With r2SCAN+rVV10, we obtain for trigonal WO3N2H4 in P3_221 a ρ of 4.99 g cm⁻³ and a cohesive energy of 4.65 eV/atom.
With r2SCAN, without spin-orbit coupling, we obtain for tetragonal RbHg2AsBr2 in P-4m2 an electron band mass of 0.14 m₀.
With PBEsol, we obtain for tetragonal B2NP in P-4m2 (remark: doubtful: the gap is so narrow that the bands may be inverted) a reciprocal of the direction-averaged inverse hole effective mass of 0.246 m₀.
With r2SCAN+rVV10, we obtain for tetragonal Rb2HgS2 in I4/mmm a static εr of 5.3.
With PBEsol, we obtain for orthorhombic Ti2NbTaN4 in Cmmm a K0 of 323 GPa.
With r2SCAN, we obtain for monoclinic BeGa2I4 in P2_1 a volume per atom of 35.9 A^3/atom.
With LDA, we obtain for monoclinic InGa2As3 in Cm a volume per atom of 24.3 A^3/atom.
With r2SCAN+D4, we obtain for AgScP2Se6 in P-31c a calculated VBM–CBM gap of 1.78 eV.
Calculations on SiGe in P-6m2 (+2.4% biaxial strain in the (0001) plane) with r2SCAN yield an E_strain of 15.39 meV atom⁻¹ and a ⟨σ∥⟩ (tension positive) of 4.729 GPa.
Calculations on cubic indium monoxide in Fm-3m with r2SCAN yield a formation energy from the elements of -1.37 eV/atom.
With HSEsol, we obtain for monoclinic KLaSiS4 in P2_1 a total magnetic moment per atom of 0.00 μB/atom.
Calculations on Rh8B in Cmcm with r2SCAN yield a ρ of 11.87 g cm⁻³, a cohesive energy of 5.59 eV/atom and a DOS at the Fermi level of 1.277 per eV per atom.
Calculations on InSe grown at 650 °C (anion share 0.8) with Cd at a doping level of 10^17.45 cm⁻³ with r2SCAN yield a log10 of the p-type carrier density in 1/cm³ of 17.33, an acceptor ionisation energy of 0.0587 eV, a log10 of the solid solubility limit in atoms/cm³ of 18.10 and a solute supersaturation Δμ of -0.151 eV.
In experiments on LuAuGe (P63mc) at ambient pressure, the volume is 19.68 Å³/atom (diffraction). Calculations on LuAuGe in P63mc (at 4 GPa) with PBEsol yield a volume per atom of 18.8 A^3/atom.
With PBEsol, we obtain for In2AlN3 in P-3m1 (remark: doubtful) a reciprocal of the direction-averaged inverse hole effective mass of 0.688 m₀.
With r2SCAN, we obtain for monoclinic Li3Zn2B2O5(BO3) in Cm a volume per atom of 9.7 A^3/atom.